crystal & symmetry & system & expt. & method & remark & result \\
\hline
Na$_2$NiCl$_5$ & I4mm, No. 107 & - & - & HISS & doubtful: it relaxed to a cell whose proportions differ from the given one's by over 8%; without LO-TO splitting & highest-frequency Γ mode without LO–TO splitting 387 cm^-1 \\
Sr$_{16}$Ti$_8$O$_{31}$ & P$\bar{1}$, No. 2 & - & - & r²SCAN+U & - & spontaneous magnetization 0.030 T \\
MgHfIrTl & F$\bar{4}$3m, No. 216 & - & - & DFT (LDA) & - & atomic volume 17 Å³ per atom \\
RbCdAsTe₃ & Pmn2₁ & - & - & hybrid DFT (HSE06) & - & theoretical band gap 1.9 eV \\
CaAg2Se2 & P-3m1 & - & - & PET-OMAD-S (machine-learned potential) & - & arithmetic mean of the Voigt and Reuss shear moduli 20.96 GPa; Hill Young's modulus E$_H$ 55.98 GPa; elastic stiffness coefficient c$_{11}$ 89.48 GPa; elastic stiffness coefficient c$_{12}$ 46.31 GPa; elastic stiffness coefficient c$_{13}$ 40.06 GPa; elastic stiffness coefficient c$_{33}$ 80.33 GPa \\
CaPdGa11 & C2/m & - & - & DFT (r2SCAN) & - & real permittivity ε′ at 633 nm -30; imaginary part of the relative permittivity at 633 nm 34 \\
CaPtH₂F₈ & C2/m & - & - & r²SCAN+rVV10 shifted to the HSE06 gap & - & zero-frequency electronic refractive index 1.54; optical dielectric constant 2.37; refractive index n (λ = 589 nm) 1.55; double refraction at long wavelengths 0.102; birefringence Δn at 589 nm 0.106; V-number 53 \\
CaAg$_4$Al$_8$ & I4/mmm, No. 139 & - & - & r²SCAN, from the Fermi surface & - & average Drude plasma frequency 4.60 eV \\
CdMnPtO6 & P-31c & - & - & DFT (r2SCAN) & - & spontaneous magnetization 0.11 T; spin polarisation at the Fermi level 98 % \\
TiNb$_2$TaSi$_4$ & Pmm2, No. 25 & - & - & BEEF-vdW & doubtful & N(E) within ~0.2 eV of E$_F$ 0.434 states/eV per atom \\
Y$_3$Co$_4$Al$_{12}$ & P6$_3$/mmc, No. 194 & - & - & DFT (r2SCAN) & - & product of resistivity and electron mean free path along the least favourable axis 46.4 ×10⁻¹⁶ Ω m² \\
Ba$_2$Au$_2$In$_3$ & C2/m, No. 12 & - & - & DFT (r2SCAN) & - & indium 5p occupation number per atom 2.5; centroid of the occupied In 5p PDOS (E$_F$ = 0) -2.58 eV \\
Mg2Co3Ge & P63/mmc & - & - & DFT (r2SCAN) & - & maximum integrated spin magnetization within an atomic sphere 1.72 μ_B; ΔE (lowest non-altermagnetic order minus lowest altermagnetic order) -189 meV per magnetic atom \\
Lu$_2$Si$_2$O$_7$ & Fd$\bar{3}$m, No. 227 & - & Lu2Si2O7 (C2/m): volume 12.51 Å³/atom (293 K, diffraction) & DFT (r2SCAN) & - & atomic volume 10 Å³ per atom \\
YCuW2O8 & P-1 & holes & - & r²SCAN+SOC & The undoped crystal's own electrons and holes change the coefficient by 10 μV/K or more up to 10¹⁸ per cm³ at 900 K, and the second set's often at heavier doping and lower temperature too. Those values hang on the gap, and on giving electrons and holes the same relaxation time. r2SCAN usually makes a gap too narrow. HSE06 gives these bands a gap of 2.35 eV & maximum power factor divided by relaxation time at 300 K 7.1 ×10¹⁰ W/(m K² s); maximum power factor divided by relaxation time at 600 K 11 ×10¹⁰ W/(m K² s); maximum power factor divided by relaxation time at 900 K 10 ×10¹⁰ W/(m K² s) \\
UO$_2$Cl & Cmcm, No. 63 & - & - & r²SCAN+rVV10 shifted to the HSE06 gap & - & refractive index n along [100] at λ = 589 nm 2.07; index of refraction along b at a wavelength of 589 nm 2.02; RI at 589 nm (along c) 2.18 \\